With DFT-LDA, we obtain for RhAl [P63/mmc] a formation energy of -0.73 eV atom⁻¹. When RhAl (Pm-3m) is measured, the formation enthalpy is -212.7 kJ/mol (powder, direct synthesis calorimetry).

Calculations on half-Heusler ZrNiGe [F-43m] with PET-OMat-S (machine-learned potential) yield a softest optical mode frequency at q = 0 (negative if unstable) of 209.6 cm-1.

Calculations on LiAuAl2Te4 [I-4, #82] with DFT (r2SCAN) yield a calculated smallest direct band-gap energy Eg,dir of 1.75 eV.

With hybrid DFT (HSE06), we obtain for Tl2Se3(PF6)2 [P1, #1] a formation energy of -2.21 eV atom⁻¹.

With r²SCAN+rVV10, we obtain for a sheet of PbBr2 [Cmce] (2 layers) a cleaving energy of 0.16 J m⁻².

With r²SCAN+rVV10, from the Fermi surface, we obtain for BaGe5 [Imma, #74] a mean free-carrier plasma frequency ωpl of 4.90 eV.

With DFT (r2SCAN), we obtain for CaTaN2 [R-3m] a calculated density of 8.61 g/cc, an E_compound − E_competing phases of 16 meV per atom, an atomization energy per atom of 6.34 eV atom⁻¹ and a N(EF) of 0.31 per eV per atom.

Calculations on CuSbI [R-3m, #166] with HSE06+D3 yield a calculated Eg of 1.29 eV.